Simulation summary

- monoclinic potassium thulium bismuth sulfide K3TmBi2S6 [No. 12]: DFT-HSE06 (remark: 4f levels left out) computed bandgap energy 2.79 eV
- monoclinic intermetallic VIr2Ni2 [No. 12]: vdW-DF3-opt1 computed bandgap energy 0.00 eV
- hexagonal ordered GaTe0.5S0.5 [No. 186], under biaxial strain of +2.4% in the (0001) plane: r²SCAN+D3(BJ) computed bandgap energy 0.90 eV
- tetragonal copper antimonide Cu2Sb [No. 129]: HISS computed bandgap energy 0.00 eV [experimental value: band gap = 0 eV (a metal, no gap)]
- Ca3Zn2Ga [P-3m1], +0.5% biaxial strain in the (10-10) plane: DFT-r2SCAN computed bandgap energy 0.00 eV
- monoclinic barium bismuth tantalum oxide Ba2BiTaO6 [No. 12], under uniaxial strain of -1.5% in the [010] direction: DFT-HSE06 computed bandgap energy 3.43 eV [experimental value: Ba2BiTaO6 (R-3): band gap = 3.2 eV (film, 40 nm, optical absorption)]
- monoclinic intermetallic MgPd2Au2 [No. 12]: DFT-r2SCAN computed bandgap energy 0.00 eV
- CaBi2O6 [P-31m]: G0W0 with spin-orbit coupling computed bandgap energy 2.91 eV
- Rb2Cu6SnGe [R3m], on the lattice of Rb2Au6SnGe: DFT-r2SCAN computed bandgap energy 0.00 eV
- cubic intermetallic YScRh2 [No. 225]: DFT-r2SCAN computed bandgap energy 0.00 eV
- Hg2SnSe4 [I-42m]: DFT-HSE06 computed bandgap energy 1.08 eV
- orthorhombic Cu2ZnGeS4, under uniaxial strain of +1.6% in the [010] direction: HSEsol computed bandgap energy 1.73 eV [experimental value: unstrained Cu2ZnGeS4 (orthorhombic, Pmn21): band gap = 2.04 eV]
- CsRbCaI4 [I4mm]: rSCAN computed bandgap energy 4.09 eV
- monoclinic C16H12CuN4O4 [No. 15]: DFT-HSE06 computed bandgap energy 3.50 eV
- monoclinic calcium copper rhodium oxide Ca2CuRh3O8 [No. 8]: DFT-HSE06 computed bandgap energy 0.83 eV
- monoclinic ordered Al0.25In0.75P0.75Sb0.25 [No. 6], under uniaxial strain of +2.4% in the [100] direction, other dimensions fixed: PBE0 computed bandgap energy 1.31 eV
- TiAuAl [P-6m2], (11-20) surface, 10.9 Å film: DFT-HSE06 computed bandgap energy 0.00 eV
- H-type La2Si2O7 [P-1], +0.75% uniaxial strain along [010]: TM computed bandgap energy 4.95 eV
- orthorhombic intermetallic MgZn6Ga2 [No. 71]: DFT-r2SCAN computed bandgap energy 0.00 eV
- tetragonal NaGdOSe [No. 119]: DFT-HSE06 computed bandgap energy 2.60 eV
- LaTi0.625Sc0.375O3 [Pnma], random alloy: DFT-HSE06 computed bandgap energy 2.09 eV
- monoclinic potassium barium titanium fluoride KBaTiF6 [No. 15]: DFT-HSE06 computed bandgap energy 3.31 eV
- orthorhombic lead magnesium oxide PbMgO2 [No. 62], P = 8 GPa: DFT-HSE06 computed bandgap energy 2.51 eV
- cubic Ne [No. 225], P = 4.5 GPa: rVV10 computed bandgap energy 12.39 eV [experimental value: Ne (solid) at ambient pressure: band gap = 21.69 eV (ionization to conduction band bottom)]
- antifluorite K2S, using the r2SCAN-rVV10 relaxed structure: QSGW computed bandgap energy 5.43 eV
- C10H14O4 [C2]: DFT-HSE06 computed bandgap energy 7.58 eV
- rhombohedral In2NP [No. 160], P = 8 GPa: sX-LDA computed bandgap energy 0.00 eV
- monoclinic MgGeAs2O8 [No. 12]: DFT-PBEsol computed bandgap energy 2.00 eV
- tetragonal Au2CuSbSe4 [No. 121], P = 1.5 GPa: DFT-HSE06 computed bandgap energy 0.00 eV
- orthorhombic Th2O(PO4)2 [No. 64]: DFT-HSE06 computed bandgap energy 6.95 eV
- trigonal LaScAg2Cd2Sb4 [No. 156]: PBE0 computed bandgap energy 1.15 eV
- B1 BaTe: DFT-HSE06 computed bandgap energy 2.32 eV